First-principles data

- LaZnN (space group P42/mmc): BEEF-vdW mean atomic volume 19 Å³ per atom
- Zr2SiO6 (space group P2/c): DFT-r2SCAN mean atomic volume 12 Å³ per atom
- ZrMn2Ga5 (space group I4/mmm): DFT-r2SCAN mean atomic volume 15 Å³ per atom
- Zn2GaAl2 (space group C2/m): DFT-r2SCAN mean atomic volume 16 Å³ per atom
- Co8Ir (space group I4/mmm): DFT-r2SCAN mean atomic volume 11 Å³ per atom
- WPdPt6 (space group P4/mmm): DFT-r2SCAN mean atomic volume 15 Å³ per atom
- CoIr (space group P-6m2): DFT-r2SCAN mean atomic volume 13 Å³ per atom
- La4OsRhFe2Si8 (space group Cm), +0.5% biaxial strain in the (001) plane: DFT-r2SCAN mean atomic volume 19 Å³ per atom
- B6P2AsSb3 (space group P3m1), -0.8% (10-10) biaxial strain: DFT-HSE06 mean atomic volume 15 Å³ per atom
- CaGdTl2 (space group Fm-3m): DFT-r2SCAN mean atomic volume 28 Å³ per atom
- LaRh2SnAs (space group P4/nmm): DFT-r2SCAN mean atomic volume 20 Å³ per atom
- Hf2CN (space group Pnnm): DFT-HSE06 mean atomic volume 12 Å³ per atom
- TaNbCo4Al6 (space group I4/mmm): AM05 mean atomic volume 13 Å³ per atom
- chalcopyrite CuGaTe2 (space group I-42d): DFT-PBEsol mean atomic volume 27 Å³ per atom
- W2IrRh (space group Pmma), (2+2) SL: DFT-PBEsol mean atomic volume 15 Å³ per atom
- Na2Bi5AuO11 (space group P4/mbm): DFT-r2SCAN mean atomic volume 15 Å³ per atom [experiment: volume 15.12 Å³/atom (diffraction)]